Q: What does N12 give for orthorhombic Sn3Ge4Si3 (Imm2, No. 44) (remark: doubtful: the gap is so narrow that the bands may be crossed or inverted)?
A: The calculated minimum direct band gap is 0.110 eV.

Q: What does r2SCAN+D3(BJ) give for Bi4As2Te3 (P-3m1)?
A: The calculated minimum direct band gap is 0.425 eV.

Q: What does mBJ give for monoclinic LiLu2TaO6 (P2_1/c, No. 14) (lattice parameters set to LiLa2TaO6 values)?
A: The calculated minimum direct band gap is 5.468 eV.

Q: What does DFT-HSE06 give for a (110) slab of orthorhombic GaAlNP (Pmc2_1, No. 26) (film thickness 12.1 Å)?
A: The calculated minimum direct band gap is 2.050 eV.

Task: estimate the RS-DDH result for rhombohedral cesium hexachloroantimonate (R-3, No. 148).
Answer: calculated minimum direct band gap 4.899 eV

Experiment gives unstrained CuAlS2 (chalcopyrite, I-42d) a band gap of 3.5 eV (direct).
Task: estimate the PBEsol+D3(BJ) result for chalcopyrite copper aluminum disulfide (+2% biaxial strain parallel to (110), zero out-of-plane strain).
Answer: calculated minimum direct band gap 1.430 eV

Task: estimate the DFT-HSE06 result for monoclinic HgTlGaSnBr4 (Cm, No. 8).
Answer: calculated minimum direct band gap 2.616 eV

Q: What does GLLB-SC give for tetragonal TlInTe2 (I4/mcm)?
A: The calculated minimum direct band gap is 1.505 eV.

Q: What does DD-r2SCANH give for Zn2STe (R3m)?
A: The calculated minimum direct band gap is 1.567 eV.

Task: estimate the DFT (LDA) result for monoclinic PNO2F6 (C2/m, No. 12).
Answer: calculated minimum direct band gap 3.640 eV

Q: What does DFT-HSE06 give for monoclinic CdHg3Mg4S2Se6 (Cm, No. 8) (+2% axial strain in the [010] direction)?
A: The calculated minimum direct band gap is 1.143 eV, the energy relative to the unstrained structure is 1.578 meV atom⁻¹ and the stress along the uniaxial loading direction (positive for tension) is 0.922 GPa.

Task: estimate the r2SCANh result for cubic Ba4Zr3PbO12 (Im-3m, No. 229).
Answer: calculated minimum direct band gap 3.828 eV

Experiment gives unstrained MgTe (F-43m) a band gap of 3.5 eV (quoted in the Experimental column of Table 1).
Task: estimate the mBEEF result for rhombohedral magnesium telluride (R3m, No. 160) (+1% biaxial strain parallel to (0001), zero out-of-plane strain).
Answer: calculated minimum direct band gap 3.304 eV

Q: What does DFT-r2SCAN give for the (010) surface of TlF (Pmmn) (4.4 Å film)?
A: The calculated minimum direct band gap is 4.046 eV.

Experiment gives Kr (solid, Fm-3m) a band gap of 11.61 eV.
Q: What does r2SCAN+D3(BJ) give for Kr (R-3m)?
A: The calculated minimum direct band gap is 8.081 eV.

Q: What does DFT-HSE06 give for γ-dicalcium silicate?
A: The calculated minimum direct band gap is 6.083 eV.